DFT results

Ti<sub>6</sub>C<sub>4</sub>As (Cmcm) was studied in r2SCAN meta-GGA, where its electrons per atom (filled shells, As 4p) equals 3.9 and its band centre from the Fermi level (filled shells, As 4p) equals -4.10 eV.
Within r²SCAN+rVV10 with HSE06 band edges, the Ti(0001)/ZrNCl monolayer junction (remark: the sheet didn't stay whole; this method failed a lab check: a barrier's change between two contacts, against spectra) is found to have an electron barrier of -0.327 eV and a hole barrier of 3.208 eV.
Pd<sub>2</sub>CuSn intermetallic (Pmma) was studied in r2SCAN meta-GGA, where its states at the Fermi level equals 0.56 per eV per atom.
Electron transport in AgP<sub>3</sub>O<sub>8</sub> (C2/m) was studied in HSE06 with spin–orbit coupling, where its Seebeck coefficient at 600 K (doping 1e+18 per cm³) equals -508 μV/K, its Seebeck coefficient at 600 K (doping 1e+19 per cm³) equals -312 μV/K and its Seebeck coefficient at 600 K (doping 1e+20 per cm³) equals -135 μV/K.
A neutral C vacancy in Hf3NbCN2 (Imm2) (35-atom cell) was studied in r2SCAN meta-GGA, where its density of states within about 0.4 eV of the Fermi level equals 0.426 states/eV per atom.
Within r2SCAN meta-GGA, a neutral Bi vacancy in Bi2Ti4O11 (C2/m) (Bi-rich) is found to have a defect formation energy of 5.7 eV.
Within r2SCAN meta-GGA, AgCu<sub>2</sub>F<sub>4</sub> (silver copper fluoride) (C2/c) is found to have an elastic constant (C11) of 70.1 GPa, an elastic constant (C12) of 61.7 GPa, an elastic constant (C13) of 46.7 GPa, an elastic constant (C22) of 141 GPa, an elastic constant (C23) of 63.0 GPa and an elastic constant (C33) of 85.6 GPa.
Within r2SCAN meta-GGA, Sc<sub>4</sub>PdPt intermetallic (Pmc2<sub>1</sub>) is found to have a volume of 20 Å³ per atom.
Within r²SCAN+rVV10 shifted to the HSE06 gap, Tl<sub>6</sub>SBr<sub>4</sub> (P4/mnc) is found to have a calculated onset above band gap of 0.13 eV, an onset of direct absorption at 10 per μm of 3.04 eV, a direct absorption at 589 nm of 0.0062 per μm and an efficiency of an ideal solar cell 0.5 μm thick by direct absorption of 16.3 %.
MgZnSi (magnesium zinc silicide) (P6<sub>3</sub>/mmc) was studied in DFT-LDA, where its density of states within about 0.2 eV of the Fermi level equals 0.229 states/eV per atom.
C<sub>24</sub>H<sub>20</sub>N<sub>2</sub>O<sub>6</sub> (P-1) was studied in r²SCAN+rVV10 shifted to the HSE06 gap, where its refractive index at long wavelengths equals 1.82, its electronic permittivity equals 3.32, its refractive index at 589 nm equals 1.88, its birefringence at long wavelengths equals 0.521, its birefringence at 589 nm equals 0.598 and its Abbe number equals 17.
The (001) surface of Sc5CN4 (I4/m) was studied in r2SCAN meta-GGA, where its work function equals 4.2 eV.
Within r²SCAN+rVV10, amorphous Hf57Nb23Ti20 oxide (remark: a learned potential made the glass) is found to have a density of 7.16 g/cm³.
perovskite KNiF<sub>3</sub> was studied in RPBE, where its spin moment of Ni equals 1.60 μB. Measurements on it find an ordered moment of 2.2 μB (perovskite, for Ni).
A substitutional arsenic impurity at the selenium site in 2H-MoSe<sub>2</sub> (P6<sub>3</sub>/mmc) (in the growth that favours it most) was studied in r²SCAN+rVV10 with HSE06 band edges (remark: The perfect crystal gains by a distortion that a defect or a carrier set off in another calculation, so it is probably unstable at 0 K, and these numbers are for the undistorted form), where its formation energy with Fermi level in mid gap equals 0.38 eV.
Sc<sub>2</sub>FeCo<sub>2</sub> intermetallic (Immm) was studied in r2SCAN meta-GGA, where its nearest neighbours (Co–Co) equals 2.29 Å, its nearest neighbours (Fe–Co) equals 2.38 Å and its nearest neighbours (Sc–Co) equals 2.72 Å.
Within r2SCAN meta-GGA, cubic double perovskite Ba<sub>2</sub>HoTaO<sub>6</sub> is found to have an electrons per atom (filled shells, O 2p) of 5.1 and a band centre from the valence band top (filled shells, O 2p) of -1.70 eV.
Within r2SCAN meta-GGA, WRu<sub>2</sub>Ag intermetallic (Ama2) is found to have an electron-phonon coupling constant λ of 0.593 and an electrons' mean free path at 300 K of 3.037 nm.
A neutral titanium vacancy in ordered Hf<sub>0.5</sub>Ti<sub>0.5</sub>N (I4<sub>1</sub>/amd) (Ti-rich) was studied in r2SCAN meta-GGA, where its unrelaxed formation energy equals 2.85 eV and its change of net moment equals 0.0 μB.
Within r²SCAN+rVV10 shifted to the HSE06 gap, Rb2Ag2HfSe4 (C222) is found to have an onset of direct absorption at 1 per μm of 3.04 eV, a calculated onset above band gap of 0.48 eV, an onset of direct absorption at 10 per μm of 3.61 eV, a direct absorption at 589 nm of 0.00 per μm and an efficiency of an ideal solar cell 0.5 μm thick by direct absorption of 3.3 %.
Within r2SCAN meta-GGA, Fe<sub>5</sub>Al intermetallic (Cmmm) is found to have a mean Bader charge (Fe) of -0.27 e and a mean Bader charge (Al) of 1.34 e.
Within r²SCAN+U, γ-MnO(OH) (remark: without LO-TO splitting) is found to have a top optical phonon of 2758 cm⁻¹. Measurements on it find a highest zone-centre phonon of 2650 cm⁻¹ (gamma-MnOOH, powder, FTIR).
rocksaline MgMoN<sub>2</sub> (+0.5% uniaxial strain along [11-20]) was studied in GLLB-SC, where its hole mass (harmonic mean over directions) equals 0.448 m_e.
TiAgNiGa (F-43m) was studied in AM05, where its energy of formation equals -0.3 eV per atom.